Calculated properties

compound; symmetry; case; method; result; observed
MgZnTeSe; R3m, no. 160; -; r2SCAN+rVV10; "isochoric heat capacity (50 K) 34.8 J/(mol K); isochoric heat capacity (100 K) 65.2 J/(mol K); isochoric heat capacity (200 K) 87.6 J/(mol K); isochoric heat capacity (298 K) 94.0 J/(mol K); isochoric heat capacity (600 K) 98.4 J/(mol K); isochoric heat capacity (1000 K) 99.2 J/(mol K)"; -
Mg6IrIn2; P-62m, no. 189; -; r2SCAN; "energy above hull 0.0 meV/atom; cohesive energy 2.71 eV/atom; states at Fermi level 0.30 per eV per atom; unenhanced Sommerfeld coefficient 6.48 mJ/(mol K²); density 5.07 g/cm³; formation energy with spin-orbit coupling -0.236 eV/atom"; -
CaLa2Au6; P6/mmm, no. 191; -; r2SCAN; "energy above hull 13 meV/atom; cohesive energy 4.22 eV/atom; states at Fermi level 0.69 per eV per atom; unenhanced Sommerfeld coefficient 14.67 mJ/(mol K²); density 11.6 g/cm³; formation energy with spin-orbit coupling -0.841 eV/atom"; -
Mg4Co7As6; Im-3m, no. 229; -; r2SCAN; "energy above hull 78 meV/atom; cohesive energy 3.68 eV/atom; states at Fermi level 0.26 per eV per atom; unenhanced Sommerfeld coefficient 10.4 mJ/(mol K²); density 6.91 g/cm³"; -
Y2ZrAu6; C2/m, no. 12; -; r2SCAN; "energy above hull 89 meV/atom; cohesive energy 4.57 eV/atom; states at Fermi level 0.38 per eV per atom; unenhanced Sommerfeld coefficient 8.01 mJ/(mol K²); density 13.09 g/cm³; formation energy with spin-orbit coupling -0.752 eV/atom"; -
SrBiO3; P21/c, no. 14; -; r2SCAN, quasi-harmonic to first order, at constant pressure, with the electrons' part, if any; heat capacity at constant pressure at 300 K by r2SCAN 110.5 J/(mol K); -
PtV2Se7; C2/m, no. 12; -; r2SCAN+rVV10; "energy above hull 79 meV/atom; cohesive energy 4.06 eV/atom; states at Fermi level 0.16 per eV per atom; unenhanced Sommerfeld coefficient 3.7 mJ/(mol K²); density 6.81 g/cm³; formation energy with spin-orbit coupling -0.566 eV/atom"; -
KCeFeS3; Cmcm, no. 63; -; r2SCAN+rVV10; "energy above hull 50 meV/atom; cohesive energy 4.81 eV/atom; states at Fermi level 0.19 per eV per atom; unenhanced Sommerfeld coefficient 2.70 mJ/(mol K²); density 3.66 g/cm³"; -
Fe3CoSi4; R3, no. 146; biaxially strained by +2.4% in the (0001) plane; PBEsol+DMFT; electronic heat capacity coefficient γ 44.264 mJ/(mol K²); -
Zn2Al3CrO8; R-3m, no. 166; -; r2SCAN+U; "isochoric heat capacity (50 K) 15 J/(mol K); isochoric heat capacity (100 K) 63 J/(mol K); isochoric heat capacity (200 K) 169 J/(mol K); isochoric heat capacity (298 K) 239 J/(mol K); isochoric heat capacity (600 K) 315 J/(mol K); isochoric heat capacity (1000 K) 336 J/(mol K)"; -
orthorhombic FeB4; -; -; PBEsol+DMFT; electronic heat capacity coefficient γ 4.960 mJ/(mol K²); Sommerfeld coefficient = 10.2 mJ/(mol K²) (from the specific heat)
Pd8Ga2Ge; Immm, no. 71; -; r2SCAN; "energy above hull 57 meV/atom; cohesive energy 4.32 eV/atom; states at Fermi level 0.37 per eV per atom; unenhanced Sommerfeld coefficient 9.6 mJ/(mol K²); density 10.69 g/cm³"; -